Calculated properties

[r2SCAN+rVV10] NbAs2(20-1)/SmSF(001): shortest distance across the interface = 2.45 Å, interface dipole = -0.0804 eV
[r²SCAN] beryllium hydroxide (P2_12_12_1): largest component of the Pockels tensor = 0.66 pm/V, maximum electro-optic figure of merit n³r = 2.48 pm/V, maximum n³r/ε with ε along the applied field = 0.53 pm/V
[r²SCAN] ScY2N3 (Immm), (010) surface, outermost layer ScY2N3, subsurface ScY2N3: surface formation energy = 1.13 J/m^2
[r²SCAN] DySbTe (P4/nmm): enthalpy of formation = -1.29 eV/atom
[r2SCAN+rVV10] glassy 49.3La2O3-32.8HfO2-17.9BaO (mol%) (remark: a learned potential made the glass): dens. = 6.633 g/cm3, elastic modulus = 76.924 GPa, mean cation coordination number = 6.271, average bond length = 2.414 Å, formation energy = -3.628 eV/atom
[r²SCAN] RhLa2 (R-3m) (remark: metallic, and in good metals electrons carry most of the heat): B/G = 2.00, longitudinal wave speed cL = 2.59 km s⁻¹, transverse sound velocity = 1.42 km s⁻¹, mean sound velocity vm = 1.58 km s⁻¹, TD = 148 K, κL,min = 0.30 W/mK
[r²SCAN] Sc2Mg3AgAu2 (P-4m2): unscreened free-carrier plasma energy ħω_p = 4.32 eV, minimum unscreened plasma energy over polarizations = 4.13 eV, lowest plasmon energy = 11.81 eV, −ε1/ε2 at 633 nm = 0.35, solar absorptance at zero transmittance = 41 %, fraction of daylight transmitted by a 10-nm-thick film = 40 %
[PBE0] ferroelectric orthorhombic hafnium dioxide, La-Sc pair (LaHf–ScHf) (remark: the host may rearrange around La_Hf–Sc_Hf(0)): (-2/0) charge transition level above the VBM = 1.71 eV
[r²SCAN] MgCu2Se2 (Pnnm): formation energy relative to the convex hull = 79 meV atom⁻¹, atomisation energy per atom = 3.52 eV/atom, crystallographic density Dx = 5.68 g/cm3
[r²SCAN] Al3RuSc3Si2 (P-62m): real part ε1 of the complex permittivity for 633 nm light = 8.4, ε2 at 633 nm = 22
[r²SCAN] AgY (Pm-3m): plasma frequency ωp = 5.1 eV, r.m.s. band velocity at the Fermi level = 0.65 ×10⁶ m/s, density of states at the Fermi level for both spins = 0.56 per eV per atom, λ = 0.35, λtr = 0.41, phonon energy ħω where cumulative λtr(ω) reaches λtr/2 = 7.6 meV
[r2SCAN+SOC] Ni2ZrSi2 (I4/mmm), ε_biax = +1.2% in the (001) plane: atomic volume = 13.7 Å³ per atom; vs observed: unstrained Ni2ZrSi2 (I4/mmm): volume 13.61 Å³/atom (diffraction)
[r²SCAN] BaGeIrO6 (P312): electron effective mass in the ab plane = 1.6 m₀, electron effective mass along c = 3.2 m₀
[r2SCAN + spin-orbit coupling] SrO2 (C2/c), holes: Seebeck coefficient α for a doping density of 1e+18/cm³ at 900 K = 903 μV/K, Seebeck coefficient α for a doping density of 1e+19/cm³ at 900 K = 705 μV/K, Seebeck coefficient α for a doping density of 1e+20/cm³ at 900 K = 506 μV/K, Seebeck coefficient α for a doping density of 1e+21/cm³ at 900 K = 308 μV/K
[r2SCAN with HSE06 band edges] CuCaP (P6_3/mmc), Cu self-interstitial (Cu_{i}): (0/+1) charge transition level above the VBM = 0.38 eV, (0/+1) charge transition level below the CBM = 0.03 eV
[HSE06] VW2Nb2C5 (P3m1): DOS within ~0.2 eV of EF = 0.452 states/eV per atom
[r²SCAN] Ga2Zn3Ca3 (Cmcm): modulus of rigidity = 29.4 GPa, Young's modulus E = 73.2 GPa, Poisson ratio = 0.24, crystallographic density Dx = 4.28 g/cm3, hydrostatic bulk modulus = 47.6 GPa, elastic anisotropy index Aᵁ = 0.17
[HSE06] TlAgAt2 (I4/mcm): calculated bandgap = 1.59 eV
[r²SCAN] Al3Ag4MgBa2 (P-4m2): enthalpy of formation = -0.21 eV/atom
[r2SCAN+rVV10] CmBr3 (Cmcm): largest local spin moment inside an integration sphere = 6.77 μ_B
[r²SCAN] RbSe2IO8 (C2/m): enthalpy of formation = -0.77 eV/atom
[vdW-DF3-opt1] ScLaC (Pmmn), (010) surface, thickness t = 9.2 Å: work function Φ = 2.93 eV
[EAM (force field)] PtNi4Co3 (P2/m): atomic volume = 11.3 Å³ per atom
[r²SCAN] In4Pt4Ba3 (Immm), (100) surface, outermost layer In4Pt4Ba3, subsurface In4Pt4Ba3: work function Φ = 3.14 eV
[r²SCAN] InMg4Sr2Ge3 (P-4m2): ratio of absorption cross-section to particle volume for a small sphere suspended in water at wavelengths of 400 to 700 nm = 11 μm²/μm³, ratio of absorption cross-section to particle volume for a small sphere suspended in water at wavelengths of 700 to 1350 nm = 8.0 μm²/μm³
[r2SCAN and r2SCAN+rVV10] GeTe2 (I-42d) (remark: signs depend on the cell's orientation): Pockels tensor component r41 = -15.4 pm/V, Pockels tensor component r63 = -10.2 pm/V
[HSE06] Cu3Au-type Pt3Ti, under an applied pressure of 12 GPa: calculated bandgap = 0.00 eV
[r²SCAN] ZnAgLaCa (F-43m): Im ε_inter at ħω = 3 eV = 6.2, Im ε_inter at ħω = 5 eV = 4.9
[r2SCAN+rVV10] Cu2(OH)3Cl (P21/m), (001) surface, ending in Cl over H, from the bulk band edges: surface EA = 4.62 eV
[HSE06] TiMnCaSrO6 (P4mm): max abs(m) in Mn atomic spheres = 2.53 μ_B
[r²SCAN] Zn2Mg3La2 (C2/m): Im ε_inter at ħω = 3 eV = 7.8, Im ε_inter at ħω = 5 eV = 4.6
[r²SCAN] Zn2Au3Mg2 (Cmmm): width of the energy range where the principal components of Re ε differ in sign = 0.00 eV, ⟨ε2^inter⟩ (800–2500 nm) = 38